First-principles data

Ti7Ge2N10 in P-3m1, compare: mixture by DFT (LDA) → volume in LDA 9.76 Å³ per atom, formation energy in LDA -1.642 eV per atom
Au2Gd4O9 in Pbcn, compare: elements by DFT (LDA) → volume in LDA 13.08 Å³ per atom, formation energy in LDA -2.729 eV per atom, largest moment on an atom in LDA 6.76 μB [experimental value: volume = 14.50 Å³/atom (diffraction)]
Mg8Sc15AlO32 in R-3m, compare: mixture by DFT (LDA) → volume in LDA 11.34 Å³ per atom, formation energy in LDA -3.599 eV per atom